DFT results

RbSnInBr4Cl2 (C2) by WC → atomic volume 37.2 Å³/atom
perovskite SmNiO₃ (#62) by DFT-r2SCAN → atomic volume 10.8 Å³/atom [lab value: volume 10.96 Å³/atom (diffraction)]
Ba₅Au (#123) by DFT-r2SCAN → atomic volume 53.3 Å³/atom
Rb₂LiInAs₂ (#72) by r2SCAN+rVV10 → atomic volume 28.5 Å³/atom
CdAlAsS (#160) by DFT-r2SCAN → atomic volume 23.9 Å³/atom
RuPN (#31), Pm order by DFT-PBEsol → atomic volume 11.2 Å³/atom
TaSi₅C₆ (#156) by GFN1-xTB (tight binding) → atomic volume 11.7 Å³/atom
Ca₂Fe₇O₁₁ (#12) by r2SCAN+U → atomic volume 10.7 Å³/atom
AcZn3N3 (P63/m) by DFT-r2SCAN → atomic volume 15.3 Å³/atom
MgNbZn₂ (#225) by MACE-MPA-0 (machine-learned potential) → atomic volume 16.2 Å³/atom
Cu₂CdGeTe₂Se₂ (#42) by DFT-r2SCAN → atomic volume 25.8 Å³/atom
Ni₇Si₈ (#10) by DFT-r2SCAN → atomic volume 12.2 Å³/atom
AuNbSe₄ (#12) by r2SCAN+rVV10 → atomic volume 23.1 Å³/atom
CaNi₂O₄ (#141) by r2SCAN+U → atomic volume 11.3 Å³/atom
Mg₂Be₃SSe₄ (#160) by DFT-r2SCAN → atomic volume 20.0 Å³/atom
K2Cr3Cl2F6 (P21/c) by r2SCAN+U → atomic volume 17.7 Å³/atom [lab value: volume 17.41 Å³/atom (293 K, diffraction)]
RhAl3 (C2/c) by DFT-HSE06 → atomic volume 14.6 Å³/atom
SiS₂ (#12) by DFT-r2SCAN (remark: doubtful: it relaxed to a cell whose proportions differ from the given one's by over 8%) → atomic volume 19.1 Å³/atom [lab value: SiS2 (I-42d): volume 21.34 Å³/atom (diffraction)]
Be₄MnO₅ (#31) by r2SCAN+U → atomic volume 7.8 Å³/atom
FeBSe3 (C2/m) by r2SCAN+rVV10 → atomic volume 18.4 Å³/atom
Rb2SO2F4 (I4/mmm) by DFT (LDA) → atomic volume 14.6 Å³/atom
ScHfSi (#69) by DFT-r2SCAN → atomic volume 19.2 Å³/atom
Sc₂VAsO₈ (#38), +2.25% biaxial strain in the (001) plane by PET-OMat-S (machine-learned potential) → atomic volume 13.8 Å³/atom
PbAl₂ZrO₆ (#164) by DFT-r2SCAN → atomic volume 12.2 Å³/atom